Simulation summary

Task: estimate the PBEsol result for Pb2ZrSnO6 (Pmm2).
Answer: calculated smallest direct gap 2.714 eV

Q: What does TPSS give for zirconium germanate (Cmmm) ((010) biaxial strain, ε = -2.25%)?
A: The calculated smallest direct gap is 1.701 eV.

Q: What does HSE06 give for InGaBSb3 (Cm) (remark: doubtful)?
A: The calculated smallest direct gap is 0.378 eV.

Q: What does PBEsol give for Hg2InAlI4 (P1) ((001) biaxial strain, ε = +1.5%)?
A: The calculated smallest direct gap is 1.776 eV.

Q: What does M06-SX give for chalcopyrite magnesium silicon phosphide?
A: The calculated smallest direct gap is 1.996 eV.
Experiment gives MgSiP2 (I-42d) a band gap of 2.2 eV.

Q: What does DD-RSH-CAM give for Sr3OS2 (P-3m1)?
A: The calculated smallest direct gap is 4.667 eV.

Q: What does HSE06 give for Al3NP2 (P-4m2)?
A: The calculated smallest direct gap is 1.179 eV.

Q: What does HSE06 give for Cd2Zn3STe4 (R3m) (under +6.75% shear between [1-100] and [11-20])?
A: The calculated smallest direct gap is 1.043 eV, the energy relative to the unstrained cell is 6.911 meV/atom and the shear stress is 1.088 GPa.

Q: What does r²SCAN give for YbVO4 (I41/amd) (remark: 4f levels left out; 4f moments left out)?
A: The calculated smallest direct gap is 3.312 eV.
In experiments on it, the band gap is 3.79 eV (optical absorption).

Task: estimate the HSE06 result for SrCa2Te3(001) surface (Immm) (d_slab = 13.6 Å).
Answer: calculated smallest direct gap 2.224 eV

Task: estimate the HSE06 result for the (100) surface of BaYNO (Pca21) (3.6 Å film).
Answer: calculated smallest direct gap 1.707 eV

Task: estimate the rVV10 result for Sn3PtS6Se2 (P3m1) (-1.2% uniaxial strain parallel to [11-20]) (remark: doubtful: the gap is so narrow that the bands may be crossed or inverted).
Answer: calculated smallest direct gap 0.955 eV

Q: What does HSE06+D3(BJ) give for In4Sb2Se9 (Cm) (constrained to the Bi4Sb2Se9 lattice)?
A: The calculated smallest direct gap is 1.069 eV.

Q: What does HSE06 give for ScAg3As2O8 (C2/m) (+2.4% (100) biaxial strain, out-of-plane dimension fixed)?
A: The calculated smallest direct gap is 2.921 eV, the energy relative to the unstrained cell is 7.662 meV/atom and the mean in-plane stress, positive in tension is 3.899 GPa.

Q: What does evGW0@PBEsol give for MgLa2HfO6 (R-3)?
A: The calculated smallest direct gap is 8.181 eV.

Task: estimate the TASK result for rhombohedral bismuth(III) telluride.
Answer: calculated smallest direct gap 1.134 eV
As measured, Bi2Te3 (R-3m) has a smallest direct gap of 0.18 eV.